Simulation summary

Formula, Space group, System, Theory, Remark, Result, experimental value
Sr3SnSe4, P4/mmm, -, HSE06+SOC, -, intrinsic a-axis conductivity normalised by the relaxation time τ at 600 K 0.0014 ×10¹⁸ per Ω m s; intrinsic a-axis conductivity normalised by the relaxation time τ at 900 K 0.048 ×10¹⁸ per Ω m s, -
ZnMnCr4Te8, F-43m, -, r2SCAN+rVV10, -, formation enthalpy -0.5 eV/atom, -
Rb2ZrF4Cl2, C2/m, -, DFT-r2SCAN, -, total (electronic + ionic) dielectric constant 7, -
HfCrSi, "Pnma, #62", -, DFT-r2SCAN, -, pressure shift rate of the highest-frequency vibrational mode 4.2 cm-1/GPa; Gruneisen parameter of the highest phonon mode 1.43; lowest mode Grüneisen constant from 50 cm-1 upwards 1.0; volumetric elastic modulus 132 GPa, -
Mn2VSi, "Fm-3m, #225", "double counting: fixed, bands: r2scan, kelvin: 600", r2SCAN+DMFT at 600 K with a fixed double counting, -, "percentage of magnetic-ion-derived states at the poorer edge of the DMFT gap Eg, reported as 0 if Eg is zero or set by a wide band 0.00 %", -
Fe(SeO3)F, "P21/c, #14", -, r2SCAN+U, -, C44 39.4 GPa; C55 41.0 GPa; C66 31.8 GPa; C15 -5.5 GPa; C25 5.4 GPa; C35 -10.2 GPa, -
La4SbS3, Pmmm, -, r2SCAN+rVV10, -, maximum ρλ over the transport axes 27.0 ×10⁻¹⁶ Ω m², -
Sr2MgZn3Ga4, P-4m2, -, DFT-r2SCAN, -, lightness (L*) 77; a* -2; b* -2; C* value in CIELAB color space 2, -
La2NiO4, "Cmce, #64", -, r2SCAN+U, -, volume per atom 14 A^3/atom, volume 13.47 Å³/atom (diffraction)
AlBiO4, "Cmcm, #63", -, DFT-r2SCAN, -, computed Eg^dir 0.652 eV, -
tungsten(110) (Im-3m)/rhombohedral alumina(01-12), -, -, r2SCAN+rVV10, -, smallest cross-interface atomic separation 2.14 Å; dipole potential step across the interface 1.18 eV, -
amorphous Fe50Sn50, -, -, DFT-r2SCAN, a learned potential made the glass; the alloy has partly unmixed, specific heat capacity in the harmonic approximation at 500 K 0.281 kJ/(kg K); specific heat capacity in the harmonic approximation at 600 K 0.282 kJ/(kg K), -
Mg6Rh2Ir, "P-3m1, #164", -, DFT-r2SCAN, -, NN Mg–Ir separation 2.54 Å; NN Mg–Rh separation 2.64 Å, -
ZrAu2Zn3, "P6/mmm, #191", -, DFT-r2SCAN, -, ε1 at 633 nm -1.8; Im(ε) at 633 nm 16, -
CaNi(CO3)2, R-3, "(10-14) surface, ending in O over O and C", r2SCAN+U, -, m_loc of the uppermost Ni sites 1.70 Bohr magnetons, -
calcium tantalum oxynitride, "P21/c, #14", -, DFT-r2SCAN, -, tantalum 5d occupation number per atom 2.5; mean energy of the filled tantalum 5d states measured from the valence band edge -4.42 eV; oxygen 2p occupation number per atom 5.0; mean energy of the filled oxygen 2p states measured from the valence band edge -4.22 eV; nitrogen 2p occupation number per atom 4.4; mean energy of the filled nitrogen 2p states measured from the valence band edge -1.78 eV, -